DFT results

## 2H-MoSe2 (P63/mmc), electrons
PBEsol on HSE06 bands + SOC results
drift mobility at 300 K: 160 cm²/(V s)
weighted mobility at 300 K: 450 cm²/(V s)
diffusion coefficient at 300 K: 4.1 cm²/s
momentum relaxation time at 300 K: 54 fs
acoustic branches share of resistance to nearest 5 percent: 15
conductivity mass at 300 K: 0.59 m_e

## CuAu-ordered InGaP2 (P-4m2), at 600 K
DFT (r2SCAN) results
cubic forces at classical thermal displacements percent of harmonic: 22
four phonon percent of heat carrying phonons scattering: 38
tunnelling percent of conductivity: 0.00

## ScIrRhSi2 (I-4m2)
SevenNet-l3i5 (machine-learned potential) results
elastic constant C44: 36.71 GPa
Poisson's ratio (Hill average): 0.371
longitudinal speed of sound in a polycrystal: 5.277 km/s
transverse speed of sound in a polycrystal: 2.389 km/s
elastic Debye temperature: 319.8 K

## 1T-platinum(IV) sulfide, hole carriers
r2SCAN + SOC results
remark: The undoped crystal's own electrons and holes change the coefficient by 10 μV/K or more up to 10¹⁸ per cm³ at 600 K and up to 10¹⁹ at 900 K, and the second set's often at heavier doping and lower temperature too. Those values, of which some even have their sign reversed, hang on the gap, and on giving electrons and holes the same relaxation time. r2SCAN usually makes a gap too narrow. HSE06 gives these bands a gap of 1.30 eV
Seebeck coefficient at 600 K (doping 1e+18 per cm³): 698 μV/K
Seebeck coefficient at 600 K (doping 1e+19 per cm³): 518 μV/K
Seebeck coefficient at 600 K (doping 1e+20 per cm³): 320 μV/K
Seebeck coefficient at 600 K (doping 1e+21 per cm³): 137 μV/K

## orthorhombic Ca<sub>2</sub>Zn<sub>2</sub>Si<sub>3</sub> (Cmcm, no. 63)
DFT (r2SCAN) results
absorption of a small sphere in water (400 to 700 nm): 11 μm²/μm³
absorption of a small sphere in water (700 to 1350 nm): 5.3 μm²/μm³

## monoclinic Ca<sub>2</sub>CuF<sub>8</sub> (C2/m, no. 12), (20-1) surface plane, outermost layer F, subsurface F and Ca
DFT (r2SCAN) results
remark: The electron affinity lies outside the usual range, so it may be wrong
surface energy: 0.34 J/m2

## rhombohedral ScZrNi<sub>2</sub>Sn<sub>2</sub> (R3m, no. 160)
DFT (r2SCAN) results
highest vibration at Γ, without the longitudinal shift: 228 cm⁻¹
lowest optical vibration: 113 cm⁻¹
root-mean-square frequency of the vibrations: 170 cm⁻¹

## tetragonal Ba<sub>4</sub>Mn<sub>4</sub>Sn<sub>3</sub>Ge (I4mm, no. 107)
DFT (PBEsol) results
remark: not the ground state
lowest optical phonon at the zone centre (negative if imaginary): 55.32 cm⁻¹

## orthorhombic vanadium monoselenide (VSe) (Pnma, no. 62)
SevenNet-l3i5 (machine-learned potential) results
volume: 15.9 Å³/atom
experiment: VSe (P63/mmc): volume 16.59 Å³/atom (diffraction)

## K4Au2BiSb (Amm2)
hybrid DFT (HSE06) results
calculated least direct gap: 1.59 eV
calculated band gap with spin-orbit coupling: 1.33 eV
calculated least direct gap with spin-orbit coupling: 1.43 eV

## monoclinic Ta<sub>3</sub>Nb<sub>3</sub>As<sub>3</sub>SbP<sub>2</sub> (C2, no. 5)
DFT (r2SCAN) results
formation energy: -0.68 eV/atom

## tetragonal Pd<sub>5</sub>InSe (P4/mmm, no. 123)
DFT (r2SCAN) results
highest phonon energy: 28 meV

## hexagonal CaCuAs (P6<sub>3</sub>/mmc, no. 194), (10-12) surface plane, outermost layer CuAs, subsurface 2 Ca
DFT (r2SCAN) results
surface energy: 0.93 J/m2

## monoclinic titanium(IV) pyrophosphate (TiP<sub>2</sub>O<sub>7</sub>) (P2<sub>1</sub>, no. 4)
DFT (r2SCAN) results
volume: 13.1 Å³/atom

## monoclinic ZrPt<sub>2</sub>S<sub>4</sub>Se<sub>2</sub> (Cm, no. 8)
SCAN+rVV10 results
volume: 21.5 Å³/atom

## tetragonal AlBP<sub>2</sub> (P-4m2, no. 115)
DFT (r2SCAN) results
volume: 15.8 Å³/atom

## tetragonal Cs<sub>2</sub>Rb<sub>4</sub>Au<sub>2</sub>O (I4/mmm, no. 139)
DFT (r2SCAN) results
formation energy: -0.47 eV/atom

## tetragonal La<sub>3</sub>AgZn<sub>2</sub> (P4/mmm, no. 123)
DFT (r2SCAN) results
colour CIELAB (L*): 81
colour CIELAB (a*): -2
colour CIELAB (b*): 0.00
colour CIELAB (C*): 2

## Cu3Nb(PO4)4 (Pm)
hybrid DFT (HSE06) results
calculated least direct gap: 1.03 eV

## orthorhombic Y<sub>2</sub>Ir<sub>2</sub>Ga (Immm, no. 71)
DFT (r2SCAN) results
shear modulus: 43.0 GPa
Young's modulus: 116 GPa
Poisson ratio: 0.35
density: 10.4 g/cm³
hydrostatic bulk modulus: 132 GPa
universal anisotropy index: 1.3

## tetragonal strontium tungstate (SrWO<sub>4</sub>) (P4/nbm, no. 125), H in an interstitial position
hybrid DFT (HSE06) results
remark: further charges may be stable
transition level above valence band (+1/-1): 4.16 eV
transition level below conduction band (+1/-1): 1.17 eV

## C15H12ClN3O (P-1)
r2SCAN+rVV10 results
shear modulus: 5.6 GPa
Young's modulus: 14.8 GPa
Poisson ratio: 0.32
density: 1.55 g/cm³
hydrostatic bulk modulus: 12.5 GPa
universal anisotropy index: 8.0

## orthorhombic MgZn<sub>2</sub>O<sub>3</sub> (Imm2, no. 44), (100) surface plane, outermost layer MgZn<sub>2</sub>O<sub>3</sub>, subsurface MgZn<sub>2</sub>O<sub>3</sub>
DFT (r2SCAN) results
tensile surface stress averaged over directions: -0.8 N/m

## monoclinic Pb<sub>2</sub>Si<sub>3</sub>Ge<sub>3</sub> (Cm, no. 8)
PET-OMAD-S (machine-learned potential) results
volume: 25.5 Å³/atom

## WMn3Pd12 (P4/mmm)
DFT (r2SCAN) results
mean Bader basin volume (W): 13.7 Å³
mean Bader basin volume (Mn): 11.0 Å³
mean Bader basin volume (Pd): 15.9 Å³

## monoclinic Pb<sub>2</sub>S<sub>5</sub> (C2, no. 5), temperature: 300, bands: hse06, carriers: holes, doping: 19
r2SCAN's bands fitted to HSE06's (with spin-orbit coupling) results
band gap of the bands used, in HSE06 with spin-orbit coupling: 1.58 eV

## monoclinic Li<sub>2</sub>Cd<sub>3</sub>Br<sub>8</sub> (C2/m, no. 12)
hybrid DFT (HSE06) results
calculated band gap: 3.95 eV

## monoclinic Sr<sub>2</sub>PaNpS<sub>6</sub> (P2<sub>1</sub>/c, no. 14)
r2SCAN+rVV10 results
volume: 26.5 Å³/atom

## monoclinic Cu<sub>2</sub>Al<sub>2</sub>Se<sub>3</sub>S (C2, no. 5), substitutional Mg on the Cu site
r2SCAN with HSE06 band edges results
transition level above valence band (+1/-1): 2.32 eV
transition level below conduction band (+1/-1): 0.14 eV

## monoclinic AgAs<sub>2</sub>O<sub>6</sub> (C2/m, no. 12)
DFT (r2SCAN) results
remark: has imaginary modes
most imaginary phonon frequency: -80 cm-1

## hexagonal Hg<sub>3</sub>AsS<sub>4</sub>Br (P6<sub>3</sub>mc, no. 186)
DFT (r2SCAN) results
remark: signs depend on the cell's orientation
electrons' part of the Pockels coefficient (r33): 0.75 pm/V
electrons' part of the Pockels coefficient (r51): 0.43 pm/V
electrons' part of the Pockels coefficient (r13): 0.28 pm/V

## hexagonal YPd<sub>2</sub>Al (P6<sub>3</sub>/mmc, no. 194)
DFT (PBEsol) results
volume: 18.3 Å³/atom